First-principles data

Calculations on Na2Cu2NpS4 (C2/m) with HSE yield a calculated E$_{g}$ (direct) of 1.62 eV.
Calculations on K$_{2}$ScSi$_{4}$O$_{10}$F (I4/m, no. 87) with HSE yield a calculated E$_{g}$ (direct) of 6.63 eV and a calculated E$_{g}$^SOC of 6.56 eV.
Calculations on LaCuOTe (P4/nmm, no. 129) (on the r2SCAN structure) with DD-RSH-CAM with spin-orbit coupling yield a calculated E$_{g}$ (direct) of 2.41 eV. As measured, it has a band gap of 2.3 eV (ZrCuSiAs type).
With HSE, we obtain for MgGa2Se4 (I-4) a calculated E$_{g}$ (direct) of 2.91 eV and a calculated E$_{g}$^SOC of 2.77 eV. As measured, it has a band gap of 2.96 eV (defect chalcopyrite-like, tetragonal, powder, 300 K, UV-Vis-NIR diffuse reflectance).
With CAM-B3LYP, we obtain for MnGeP$_{2}$ chalcopyrite (on the r2SCAN structure) a calculated E$_{g}$ (direct) of 5.09 eV.
Calculations on BiMnO$_{5}$ (C2/c, no. 15) with HSE yield a calculated E$_{g}$ (direct) of 1.63 eV and a calculated E$_{g}$^SOC of 1.49 eV.
Calculations on AgMn$_{6}$(P$_{3}$O$_{10}$)(P$_{2}$O$_{7}$)$_{2}$ (P2$_{1}$/m, no. 11) with HSE yield a calculated E$_{g}$ (direct) of 4.04 eV.
Calculations on CuCoF$_{5}$ (C2/c, no. 15) with r2SCAN+U yield a calculated E$_{g}$ (direct) of 2.38 eV.
With HSE, we obtain for Hg$_{3}$P$_{2}$ (R$\bar{3}$m, no. 166) a calculated E$_{g}$ (direct) of 2.15 eV and a calculated E$_{g}$^SOC of 1.57 eV.
With r2SCAN+rVV10, we obtain for C$_{12}$H$_{10}$CdN$_{6}$O$_{3}$ (P$\bar{1}$, no. 2) a calculated E$_{g}$ (direct) of 3.39 eV.
Calculations on KErIn$_{2}$Br$_{6}$ (R3, no. 146) with HSE (remark: 4f levels left out) yield a calculated E$_{g}$ (direct) of 4.16 eV.
With HSE, we obtain for NaBaAlWO6 (P63mc) a calculated E$_{g}$ (direct) of 3.86 eV.
Calculations on rutile GeO2 (P42/mnm) with HSE yield a calculated E$_{g}$ (direct) of 3.82 eV and a calculated density of 6.25 g/cm³. In the lab, it shows a band gap of 4.68 eV (rutile, 10 K, optical absorption) and a density of 6.239 g/cm³ (tetragonal, 298 K).
Calculations on cubic double perovskite Sr2MgTeO6 (Fm-3m) with HSE yield a calculated E$_{g}$ (direct) of 4.49 eV, a calculated E$_{g}$^SOC of 4.49 eV and a calculated lowest direct energy gap with spin–orbit effects of 4.49 eV.
With HSE, we obtain for yttrium manganese oxide (YMn3O5) (#160) a calculated E$_{g}$ (direct) of 1.88 eV.
With HSE, we obtain for PbGa$_{2}$Cl$_{2}$F$_{6}$ (P$\bar{3}$m1, no. 164) a calculated E$_{g}$ (direct) of 6.20 eV, a calculated E$_{g}$^SOC of 5.81 eV and a calculated lowest direct energy gap with spin–orbit effects of 5.81 eV.
With r²SCAN, we obtain for LaY$_{5}$N$_{6}$ (C2/m, no. 12) a calculated E$_{g}$ (direct) of 0.72 eV.
Calculations on InTaOBr$_{2}$Cl$_{2}$ (C2, no. 5) with HSE yield a calculated E$_{g}$ (direct) of 2.50 eV, a calculated E$_{g}$^SOC of 2.00 eV and a calculated lowest direct energy gap with spin–orbit effects of 2.41 eV.
Calculations on CaSnSe$_{2}$ (P4/nmm, no. 129) with HSE yield a calculated E$_{g}$ (direct) of 0.64 eV, a calculated E$_{g}$^SOC of 0.57 eV and a calculated lowest direct energy gap with spin–orbit effects of 0.58 eV.
With HSE, we obtain for AlSiCN (P3m1, no. 156) a calculated E$_{g}$ (direct) of 5.38 eV.
With r2SCAN+rVV10, we obtain for C$_{28}$H$_{32}$Br$_{2}$CuN$_{8}$O$_{2}$ (P$\bar{1}$, no. 2) a calculated E$_{g}$ (direct) of 2.08 eV.
With HSE, we obtain for Li$_{4}$Ca$_{3}$Si$_{2}$N$_{6}$ (C2/m, no. 12) a calculated E$_{g}$ (direct) of 3.62 eV.
With HSE, we obtain for TeO$_{3}$ (Pna2$_{1}$, no. 33) a calculated E$_{g}$ (direct) of 2.79 eV, a calculated E$_{g}$^SOC of 2.70 eV and a calculated lowest direct energy gap with spin–orbit effects of 2.80 eV. Experimentally, TeO3 (VF3-type rhombohedral (phase I, beta-TeO3), R-3c) has a band gap of 3.25 eV (powder).
Calculations on KTl$_{2}$WCl$_{8}$ (P2/m, no. 10) with HSE yield a calculated E$_{g}$ (direct) of 1.36 eV.